Calculated properties

At the PBEsol level, BaSrZnGe (barium strontium zinc germanide) [R3m] shows a frequency of the lowest Γ-point optical mode (negative values denote imaginary frequencies) of 63.75 1/cm.
At the r2SCAN+D3(BJ) level, 4H-SnS2 (pressurized to 2 GPa) shows a frequency of the lowest Γ-point optical mode (negative values denote imaginary frequencies) of 36.32 1/cm, a direction-averaged lattice contribution to the thermal conductivity at room temperature of 12.34 W m-1 K-1, a phonon thermal conductivity κph in the plane normal to c at room temperature of 16.48 W m-1 K-1, a lattice thermal conductivity parallel to c (300 K) of 4.042 W m-1 K-1 and a κl,avg (300 K, no isotope scattering) of 12.69 W m-1 K-1. Experiment gives SnS2 (P-3m1) a thermal conductivity of 3.45 W/(m K) (nanostructure, 16 nm, in the basal plane, 295 K, microfabricated thermoelectric measurement platform).
According to r2SCAN, Ba2BiNbO6 (barium bismuth niobium oxide) [R-3] (under biaxial strain of +2% in the (0001) plane, other dimensions fixed) has a frequency of the lowest Γ-point optical mode (negative values denote imaginary frequencies) of -109.4 1/cm, an average high-frequency dielectric constant of 5.488, a direction-averaged n(0) of 2.343 and an extraordinary minus ordinary refractive index of -0.027.
According to HSE06, In5Al3Sb8 [Cm] has a frequency of the lowest Γ-point optical mode (negative values denote imaginary frequencies) of 32.94 1/cm.
At the HSE06 level, intermetallic Ti5Cu [Cmmm] shows a frequency of the lowest Γ-point optical mode (negative values denote imaginary frequencies) of -132.1 1/cm.
At the PET-OMat-S (machine-learned potential) level, SnPbGe2 [Pmc21] shows a frequency of the lowest Γ-point optical mode (negative values denote imaginary frequencies) of 22.46 1/cm.
At the SevenNet-l3i5 (machine-learned potential) level, L12 ZrAl3 [Pm-3m] shows a frequency of the lowest Γ-point optical mode (negative values denote imaginary frequencies) of 152.1 1/cm.
According to PET-OMAD-S (machine-learned potential), Rb2YBiS4 (rubidium yttrium bismuth sulfide) [P2/m] has a frequency of the lowest Γ-point optical mode (negative values denote imaginary frequencies) of 52.50 1/cm.